Calculated properties

1. cesium magnesium chloride Cs2MgCl4 (space group Pnma, #62): r2SCAN+rVV10 average volume per atom 33 Å³/atom [measured: volume 34.72 Å³/atom (diffraction)]
2. IrTe6Cl3 (space group R-3c, #167): HSE06+D3 average volume per atom 27 Å³/atom
3. lithium neptunium bromide LiNpBr6 (space group R-3, #148): r2SCAN+U average volume per atom 32 Å³/atom
4. Sc6PN2S3 (space group C2/m): DFT (r2SCAN) average volume per atom 16 Å³/atom
5. intermetallic Cr2Au3Cu (space group P4/mmm, #123): DFT (r2SCAN) (remark: not the ground state) average volume per atom 16 Å³/atom
6. intermetallic HfAu2In (space group P4/mmm, #123): SevenNet-l3i5 (machine-learned potential) (remark: doubtful: it relaxed to a cell whose proportions differ from the given one's by over 8%) average volume per atom 20 Å³/atom [measured: HfAu2In (Fm-3m): volume 17.28 Å³/atom (diffraction)]
7. strontium lead oxide SrPbO3 (space group R-3, #148): hybrid DFT (HSE06) average volume per atom 16 Å³/atom [measured: SrPbO3 (Pnma): volume 14.54 Å³/atom (diffraction)]
8. GeSiN2S (space group C2): r2SCAN+rVV10 average volume per atom 15 Å³/atom